Crystal	Symmetry	System	Method	Remark	Result	measured
RhZr3Te3	#176	-	a learned potential, Reuss's bound at 300 K, on a structure that the potential relaxed and DFT didn't	-	KR (300 K, MLIP) 45.9 GPa	-
HgIn2Se4	#82	-	DD-RSH-CAM with spin-orbit coupling	-	calculated energy gap 1.66 eV	band gap 1.45 eV
TiCuAl2	#156	-	DFT (PBEsol)	without LO-TO splitting	highest phonon wavenumber at q = 0 (without LO–TO splitting) 322 cm⁻¹	-
MoZn9	#164	-	r2SCAN meta-GGA	-	net spin moment 0.00 μ_B/atom	-
LaNiPbH2	#194	-	r2SCAN meta-GGA	-	atomic volume 15.3 Å^3/atom	-
Sc3BBi	#221	-	r2SCAN meta-GGA	-	net spin moment 0.00 μ_B/atom	-
Rb4Au2O	#139	-	r2SCAN meta-GGA	-	E_form -0.61 eV atom⁻¹	-
galena (PbS)	#225	-	DFT (PBE)	-	bulk modulus B0 52 GPa	bulk modulus 58.6 GPa (295 K, Voigt-Reuss-Hill average of measured elastic constants)
CdMnO2	#123	double counting: following, kelvin: 600	PBEsol+DMFT at 600 K, paramagnetic	-	PM-state E_gap (DMFT) 1.7 eV; maximum single-axis long-lived local moment of the paramagnetic phase from DMFT 4.9 Bohr magnetons; largest DMFT instantaneous on-site magnetic moment (z component) 4.88 Bohr magnetons	-
Zr3TiN4	#221	-	DFT-LDA	-	atomic volume 11.1 Å^3/atom	-
rock-salt TiN	-	(110) biaxial strain, ε = +0.5%	SevenNet-0 (machine-learned potential)	-	atomic volume 9.7 Å^3/atom	unstrained TiN (Fm-3m): volume 9.49 Å³/atom (diffraction)
Pt3Hg2Tl	#191	-	DFT (PBEsol)	-	E_form -0.14 eV atom⁻¹	-
Ba3AgCuO5	C2/c	-	r2SCAN meta-GGA	-	D_calc 6.46 g/cm3; decomposition energy (negative if stable) 17 meV per atom; atomization energy per atom 4.68 eV atom⁻¹	-
HfZrN2	#187	-	PET-OMAD-S (machine-learned potential)	-	bulk modulus B0 236 GPa	-
Heusler Au2ZrIn	Fm-3m	-	r2SCAN meta-GGA	-	D_calc 12.84 g/cm3; decomposition energy (negative if stable) 29 meV per atom; atomization energy per atom 4.26 eV atom⁻¹; total DOS at the Fermi energy 0.31 per eV per atom	-
wurtzite BeO	P63mc	at 6 GPa	DFT (PBEsol)	-	atomic volume 6.7 Å^3/atom	BeO (P63mc) at ambient pressure: volume 6.90 Å³/atom (diffraction)
PbCO3	#11	-	r2SCAN+rVV10	-	D_calc 6.56 g/cm3; decomposition energy (negative if stable) 31 meV per atom; atomization energy per atom 5.37 eV atom⁻¹	PbCO3 (Pnma): cohesive energy 2358.3 kJ/mol, or 4.8884 eV per atom (298 K); PbCO3 (cerussite, Pnma): density 6.58 g/cm³
Cs2AgNbS4	#82	-	r2SCAN+rVV10	-	net spin moment 0.00 μ_B/atom	-
AgSe	#216	-	DFT (PBE)	-	cell parameter a 5.964 Å; D_calc 5.849 g/cm3; mean NN distance 2.583 Å; minimum interatomic distance 2.583 Å	-
β-SrSi2	#141	-	DFT (PBEsol)	-	D_calc 3.604 g/cm3; mean NN distance 2.601 Å; cell parameter a 4.391 Å; c-axis length 13.74 Å; mean distance d_avg of the 12 nearest atoms from the Sr site 3.264 Å	density 3.51 g/cm³ (α-ThSi2 type, high-pressure high-temperature synthesised form, X-ray diffraction), a = 4.438, c = 13.83 Å
Cu	#225	under biaxial strain of -2.4% in the (001) plane, other dimensions fixed	rVV10	-	product of resistivity and electron mean free path in the ab plane 6.653 10⁻¹⁶ Ω m²; ρ × λ parallel to the c axis 6.562 10⁻¹⁶ Ω m²; elastic strain energy 14.00 meV per atom; mean in-plane stress σ∥ (positive = tensile) -7.861 GPa	-
fluorite-type AuIn2	-	-	DFT (PBEsol)	-	atomic volume 23.3 Å^3/atom	volume 22.91 Å³/atom (diffraction)
CdSnS3	#148	-	r2SCAN+rVV10	-	E_form -0.59 eV atom⁻¹	-
Cs2PdCl6	#225	-	the Bethe-Salpeter equation (on r2SCAN's bands)	-	BSE binding energy of the lowest singlet exciton 1.561 eV; energy offset ΔE of the lowest optically bright exciton from the lowest singlet state 1057 meV; first bright exciton's total oscillator strength 0.74 per nm³; singlet–triplet exchange splitting of the lowest exciton 337.5 meV	-